DFT results

r²SCAN gives InEu3O (Pm-3m, cubic) a V/N of 26 Å³ per atom. r2SCAN+rVV10 gives beta-InSe a V/N of 30 Å³ per atom. r²SCAN predicts that Am2CoBaS5 (I4/mcm, tetragonal) has a V/N of 23 Å³ per atom. GGA-PBEsol predicts that Ga2S2Te (Immm, orthorhombic) has a V/N of 22 Å³ per atom. MACE-MPA-0 (machine-learned potential) predicts that L12 FePt3 (Pm-3m) (-0.8% uniaxial strain along [111]) (remark: not the ground state) has a V/N of 15 Å³ per atom. Experiment gives unstrained FePt3 (Pm-3m) a volume of 14.42 Å³/atom (diffraction). GGA-PBEsol gives Al3GaN2As2 (Cmm2, orthorhombic) a V/N of 16 Å³ per atom. rVV10 predicts that Mo2WTe6 (C2/m, monoclinic) has a V/N of 27 Å³ per atom. PET-OMat-S (machine-learned potential) gives CdAlSbSe (R3m) a V/N of 30 Å³ per atom.